CaGa (Cmcm, no. 63) / GGA-PBEsol (remark: without LO-TO splitting) / highest zone-center phonon: 217 cm-1
Li₃IrB₂C₂ (R3̄m, no. 166) / r²SCAN / volume: 9.0 Å³/atom
Hf2Fe17 (R-3m) / r²SCAN / magnetic moment: 2.20 μB/atom
body-centered cubic W / GGA-PBE / density of states within about 0.2 eV of the Fermi level: 0.446 states/eV per atom / mean Fermi velocity: 8.004 10⁵ m/s / shear modulus (Hill average): 149.1 GPa / Young's modulus (Hill average): 384.8 GPa / elastic constant C11: 515.1 GPa / elastic constant C12: 201.7 GPa [experiment: shear modulus = 160 GPa (bcc, polycrystal), Young's modulus = 411 GPa (bcc), C11 = 501 GPa (bcc), C12 = 198 GPa (bcc)]
Li2NiCl6 (P-31m) / r2SCAN+rVV10 / density: 2.82 g/cm³ / energy above competing phases: 179 meV/atom / cohesive energy: 2.97 eV/atom
Mg₂SnSiO₆ (R3, no. 146), -1.5% biaxial strain in the (0001) plane / GGA-PBE / static dielectric constant: 10.5
AuTeI (P2₁/c, no. 14) / r2SCAN+D3 / formation energy: -0.13 eV/atom
CaLaNi₁₀H (Cmmm, no. 65) / r²SCAN / volume: 12.8 Å³/atom
TaWC (P3m1, no. 156) / GGA-PBE / magnetic moment: 0.00 μB/atom
L12 Ni₃Ge (Pm3̄m, no. 221) / DFT-LDA / volume: 10.6 Å³/atom
SiO₂, film, in (001) orientation,, about 9 Å thick, with S for the outermost O / HSE06@PBE / ionization potential: 7.88 eV
alpha-CrF4 (P42/mnm) / r2SCAN+rVV10 / magnetisation: 0.00 T / lead of parallel spins over the best other order: -17 meV per magnetic atom
MoAl₂ (P6/mmm, no. 191) / PET-OMat-S (machine-learned potential) / volume: 15.2 Å³/atom
BaSb₂ (C2/m, no. 12), (010) facet, 12.9 Å film / GGA-PBEsol / density of states within about 0.2 eV of the Fermi level: 0.510 states/eV per atom
BiCl₃ (R3̄, no. 148) / HSE / computed band gap: 4.07 eV
CsAgCl₂ (I4/mcm, no. 140) / r²SCAN / volume: 33.8 Å³/atom [experiment: CsAgCl2 (Cmcm): volume = 29.84 Å³/atom (diffraction)]
RaBaNi₂O₆ (Pmmn, no. 59) / r2SCAN+U / highest vibration at Γ, without the longitudinal shift: 663 cm⁻¹
Ca₃Bi₂Ge₃O₁₂ (Ia3̄d, no. 230) / r²SCAN / magnetic moment: 0.00 μB/atom
CdBeSSe (R3m) / PET-OMAD-S (machine-learned potential) / volume: 20.6 Å³/atom
cubic double perovskite Ba₂CaOsO₆ / revPBE / magnetic moment: 0.20 μB/atom
Ca in a 200 nm thick Ga₂₁In₁₅N₃₆ layer doped to 4 × 10¹⁶ cm⁻³ / VASP (PBE+U) / level above the valence edge: 0.4558 eV / log10 of the dark current: -26.3 A/cm²
Pt5C2O2Cl10 (P1) / r2SCAN+D4 / volume: 23.2 Å³/atom
Bi2RuFeO6 (R3), +3% uniaxial strain along [0001], other dimensions held / DFT-LDA / density of states within about 0.2 eV of the Fermi level: 0.780 states/eV per atom / spin polarisation near the Fermi level: 20.82 % / largest spin moment on one atom: 3.563 μB
monoclinic AlNbO₄ / GGA-PBEsol / bulk modulus: 185 GPa